The first electron affinity of cerium is 58 kJ/mol.